DFT results

We ran r2SCAN+rVV10 on a LaNi4Si2(1 0 1) slab [I4/mcm, tetragonal] (12.8 Å film) and found that its specific surface energy is 1.88 J m-2.
When NaBa4F10 [C2/m, monoclinic] is calculated with hybrid DFT (HSE06), the max abs(m) in F atomic spheres is 0.48 μ_B.
We ran DFT (r2SCAN) on HfZr2Rh [P4/mmm] and found that its Hf-5d N(EF) per eV per Hf atom is 0.74, its Zr-4d N(EF) per eV per Zr atom is 1.10 and its Rh-4d N(EF) per eV per Rh atom is 0.60.
We ran r2SCAN+U on K2MnPO3F4 [P21/c, monoclinic] and found that its formation energy is -2.79 eV/atom.
We ran DFT (r2SCAN) on PdCrSnO6 [P42nm, tetragonal] and found that its Sn 5p PDOS per atom integrated over occupied states is 0.8, its centroid of the occupied Sn 5p PDOS (E_VBM = 0) is -4.87 eV, its O 2p PDOS per atom integrated over occupied states is 4.9 and its centroid of the occupied O 2p PDOS (E_VBM = 0) is -3.46 eV.
When LuScS2F2 [Imma, orthorhombic] is calculated with DFT (r2SCAN), the cell volume per atom is 14.6 Å³ per atom.
When Y3CrC3 [Cmcm, orthorhombic] is calculated with DFT (r2SCAN), the ρλ product along the least favorable axis is 59.9 ×10⁻¹⁶ Ω m² and the spin polarisation of the current is 18 %.
We ran DFT (r2SCAN) on Cs3AgMgSe2I2 [I-4m2, tetragonal] and found that its total magnetic moment per atom is 0.00 μB/atom.
When Rb2MgI2Cl2 [I4/mmm, tetragonal] is calculated with DFT (PBEsol), the mean clamped-ion dielectric constant is 2.893, the directionally averaged long-wavelength refractive index is 1.701 and the optical anisotropy Δn (ne − no) is -0.121.
We ran HSE06 with spin-orbit coupling on stannite Cu2CdSnTe4 and found that its calculated bandgap energy is 0.45 eV.
We ran DFT (r2SCAN) on CsPrW2O8 [C2/c, monoclinic] and found that its electron density-of-states effective mass is 5.7 m_e, its 300 K effective density of conduction-band states NC is 3.4e+20 per cm³, its energy of the next conduction band above the lowest one is 0.06 eV, its effective hole mass is 3.6 m_e, its mdh* is 4.4 m_e and its effective density of states in the valence band at 300 K is 2.3e+20 per cm³.
When TaW2AlC2 [P63/mmc] is calculated with PET-OMat-S (machine-learned potential), the stiffness matrix element C44 is 139.2 GPa, the Voigt-Reuss-Hill Poisson ratio ν_VRH is 0.283, the longitudinal wave speed cL in a polycrystal is 5.442 km s⁻¹, the polycrystalline transverse sound velocity is 2.992 km s⁻¹ and the Debye temperature from elastic wave velocities is 425.1 K.
When C22F14 [P21/c, monoclinic] (-3% biaxial strain in the (010) plane) is calculated with HSE06+D3, the cell volume per atom is 11.1 Å³ per atom. In experiments on unstrained C22F14 (P21/c), the volume is 11.07 Å³/atom (173 K, diffraction).
When Ag2Sn [C2/m, monoclinic] is calculated with DFT (r2SCAN), the ħω_p (intraband, unscreened) is 6.94 eV, the minimum Drude plasma frequency over polarization directions is 6.24 eV, the energy of the lowest-lying plasmon is 9.85 eV, the plasmonic figure of merit −ε′/ε″ at 633 nm is 1.1, the αs (opaque sample) is 22 % and the daylight transmission at 10 nm thickness is 23 %.
When electrons in K2AuBi [Cmcm] is calculated with HSE06 + spin-orbit coupling, the largest ratio of power factor to scattering time at 300 K is 7.4 ×10¹⁰ W/(m K² s), the largest ratio of power factor to scattering time at 600 K is 23 ×10¹⁰ W/(m K² s) and the largest ratio of power factor to scattering time at 900 K is 44 ×10¹⁰ W/(m K² s).
When m = 4 monophosphate tungsten bronze W2O4(PO4) is calculated with r2SCAN+U, the phosphorus electric field gradient (Vzz) is 0.31 ×10²¹ V/m² and the P quadrupolar asymmetry parameter ηQ is 0.64.